Calculations on substitutional Te on the Al site in zinc blende AlP (dopant: Te, 3.7%) with SCAN yield a calculated E_LUMO − E_HOMO of 0.000 eV.

Calculations on HfTeH2 [I4mm] with TASK yield a conduction-band effective mass of 0.45 mₑ.

Calculations on holes in TeSeO [P21/m] with r2SCAN + SOC yield a Seebeck coefficient at 900 K and a carrier concentration of 1e+18 cm⁻³ of 711 μV/K, a Seebeck coefficient at 900 K and a carrier concentration of 1e+19 cm⁻³ of 515 μV/K, a Seebeck coefficient at 900 K and a carrier concentration of 1e+20 cm⁻³ of 322 μV/K and a Seebeck coefficient at 900 K and a carrier concentration of 1e+21 cm⁻³ of 162 μV/K.

Calculations on LiCuSe [F-43m, #216] (constrained to the LiCuS lattice) with DD-r2SCANH yield a calculated lowest direct band-gap energy E_dir of 2.220 eV.

Calculations on F on O's site in YBO2Se [Cmc21] (site 4a at 0 0.12 0.52, in the growth that favours it most) with r2SCAN with HSE06 band edges yield an energy of formation for net charge +1 with the electron chemical potential at the VBM of -0.05 eV, an energy of formation for net charge 0 with the electron chemical potential at the VBM of 2.54 eV and an energy of formation for net charge -1 with the electron chemical potential at the VBM of 5.43 eV.

With r2SCAN, we obtain for CaCr2Se4 [P2/m] (at 300 K) a size of cubic forces relative to harmonic forces in per cent for classical thermal motion of 17, a four-phonon percentage of the total scattering rate of heat-carrying phonons of 6 and a tunnelling contribution as a percentage of thermal conductivity of 2.

Calculations on PbGe2Br6 [C2/m, #12] with rVV10 yield a bulk modulus K of 20 GPa.

Calculations on Gd2Ti4O11 [C2/c, #15] with r2SCAN yield an average Bader volume per Gd atom of 14.3 Å³, an average Bader volume per Ti atom of 7.0 Å³ and an average Bader volume per O atom of 13.2 Å³.

With r2SCAN+rVV10 with HSE06 band edges, we obtain for a bilayer with MoTe2 on top of HfSe2 a ΔE_c (MoTe2 relative to HfSe2) of 0.950 eV.

Calculations on ScCuSi [P-62m, #189] with HSE06 + SOC yield an intrinsic S_aa(300 K) of -10 μV/K, an intrinsic S_aa(600 K) of -15 μV/K, an intrinsic S_aa(900 K) of -12 μV/K, an undoped c-axis Seebeck coefficient at 300 K of -9 μV/K, an undoped c-axis Seebeck coefficient at 600 K of -16 μV/K and an undoped c-axis Seebeck coefficient at 900 K of -16 μV/K.

Calculations on FeZn [P4/mmm, #123] with r2SCAN yield a bulk modulus K of 139 GPa.

With vdW-DF2, we obtain for Rb2NaNbO4 [I-42m, #121] an average volume per atom of 21.9 Å³ per atom.

Calculations on Co3O4 [Fd-3m, #227] with r2SCAN+U yield a rigidity modulus of 88.8 GPa, an E of 235 GPa, a Poisson's coefficient ν of 0.32, a calculated density of 6.05 g cm⁻³, an inverse volume compressibility of 220 GPa and a universal anisotropic index of 0.46. In the lab, Co3O4 (Fd-3m) shows a shear modulus of 83.7 GPa (polycrystal, 295 K, resonant ultrasound spectroscopy), a Young's modulus of 219 GPa (polycrystal, 295 K, resonant ultrasound spectroscopy), a Poisson's ratio of 0.308 (polycrystal, 295 K, resonant ultrasound spectroscopy), a density of 6.07 g/cm³ (spinel) and a bulk modulus of 190.5 GPa (polycrystal, 295 K, resonant ultrasound spectroscopy).

Calculations on Y2Ag3AuAl4 [P-4m2] with r2SCAN yield a bare plasma frequency ω_pl of 5.53 eV, an rms Fermi velocity ⟨v_F²⟩^(1/2) of 7.17 ×10⁵ m/s, a ρ·λ of 12.1 ×10⁻¹⁶ Ω m², a smallest intraband plasma frequency of 4.99 eV, a plasma frequency along the direction where it is highest of 5.78 eV and a figure of merit ρλ along the optimal transport axis of 10.9 ×10⁻¹⁶ Ω m².

Calculations on CuIn3P2Te2 [P-4m2, #115] with r2SCAN+rVV10 yield a calculated density of 5.46 g cm⁻³, an energy relative to the most stable decomposition products of 12 meV atom⁻¹ and a cohesive energy of 3.35 eV per atom.

Calculations on BiGeTe3 [P-31m] (temperature: 600, bands: hse06, carriers: electrons, doping: 19) with r2SCAN's bands fitted to HSE06's (without spin-orbit coupling) yield an E_g (HSE06) of the input bands of 0.75 eV.

With r2SCAN, we obtain for Sr5Si2As [I4/mcm, #140] an electron population outside the atomic regions per formula unit of 0.34.

Calculations on substitutional Mn on the Ni site in BaNiO2 [Cmcm, #63] with HSE06 yield a trap level E_t − E_v (+/0) of 1.13 eV, a trap depth E_c − E_t (+/0) of 1.55 eV, a trap level E_t − E_v (0/−) of 1.91 eV and a trap depth E_c − E_t (0/−) of 0.77 eV.

With r2SCAN+rVV10 with HSE06 band edges, we obtain for the orthorhombic Ba3P4 (010)/cubic GaAs (110) interface a ΔE_v (Ba3P4 relative to GaAs) of 0.386 eV and a ΔE_c (Ba3P4 relative to GaAs) of 0.151 eV.

With r2SCAN with HSE06 band edges, we obtain for Gd on Mg's site in Mg5SeS4 [I4/mmm] (site 4e at 0 0 0.4) (remark: further charges may be stable) a number of unpaired electrons outside 4f shells in charge state +1 of 0.00 and a number of unpaired electrons outside 4f shells in charge state 0 of 1.

Calculations on Sr2MnNpO6 [P21/c] with r2SCAN+U yield a formation energy from the elements of -3.13 eV per atom.

With r2SCAN, we obtain for CuCrTiS4 [P2, #3] an energy above the convex hull of 88 meV atom⁻¹, a cohesive energy of 4.47 eV per atom and a calculated density of 4.00 g cm⁻³. Experiment gives CuCrTiS4 (spinel, Fd-3m) a density of 3.93 g/cm³ (X-ray density).

Calculations on a neutral B vacancy in alpha-B [R-3m] (site 18h at 0.14 0.86 0.14, B-rich) with r2SCAN yield an E_form of 3.25 eV.

With r2SCAN+rVV10, we obtain for C17H12BrFN2O2 [P-1] a V_zz(Br) of 73.1 ×10²¹ V/m², a bromine electric field gradient (EFG) asymmetry parameter of 0.08, a magnitude of e²qQ/h at the Br site of 546 MHz, a highest NQR transition frequency for Br of 273 MHz, a V_zz(F) of 27.2 ×10²¹ V/m² and a fluorine electric field gradient (EFG) asymmetry parameter of 0.21.

With r2SCAN, we obtain for ScNi3Si2 [P6/mmm, #191] a volume dependence of the magnetic moment, ∂ln m/∂ln V of 2.71 and an inverse volume compressibility of 174 GPa.

With HSE06, we obtain for Mg3Y2La [P4/mmm] (on the lattice of Mg3Y2Sc) (remark: without LO-TO splitting) a highest phonon wavenumber at q = 0 (without LO–TO splitting) of 247 cm-1.

With LDA, we obtain for Cu2ZrCl6 [R-3, #148] a frequency of the lowest Γ-point optical mode (negative values denote imaginary frequencies) of 29.17 cm-1.

Calculations on Zr substituting for La in LaIrAl6 [P4/mmm] (1 in 4) with r2SCAN yield an electronic DOS in a window of about ±0.4 eV centered on the Fermi energy of 0.309 states/eV per atom.

With r2SCAN+rVV10, we obtain for cubic TaC (100) on a rhombohedral Bi4Te3 (01-15) substrate a shortest film–substrate distance of 2.86 Å and an interfacial dipole energy of -0.59 eV.

With PBEsol, we obtain for substitutional In on the Mg site in MgPtO3 [R3c, #161] (site fraction 1/8) (remark: doubtful) a R(589 nm) of 39.72 %, a refractive index n (λ = 589 nm) of 3.924, an extinction coefficient κ (λ = 589 nm) of 1.340, a refractive index n (λ = 193 nm) of 1.324 and an extinction coefficient κ (λ = 193 nm) of 1.054.

Calculations on substitutional Cr on the Cu site in Cu2CdSiTeSe3 [Cm, #8] with r2SCAN with HSE06 band edges yield a ZPL (h⁺ capture at q = 0) of 0.78 eV, a Franck–Condon shift for hole capture at charge 0 of 0.10 eV, an emission peak energy for radiative hole capture in charge state 0 of 0.67 eV and an emission FWHM at 300 K for hole capture in charge state 0 of 0.17 eV.

Calculations on TiNb4Rh5 [P4/mmm] with r2SCAN yield a number of 3d electrons per titanium atom in filled states of 2.8, a titanium 3d band centre (filled states only, Fermi level at zero) of -2.93 eV, a number of 4d electrons per niobium atom in filled states of 4.1, a niobium 4d band centre (filled states only, Fermi level at zero) of -2.43 eV, a number of 4d electrons per rhodium atom in filled states of 8.2 and a rhodium 4d band centre (filled states only, Fermi level at zero) of -3.13 eV.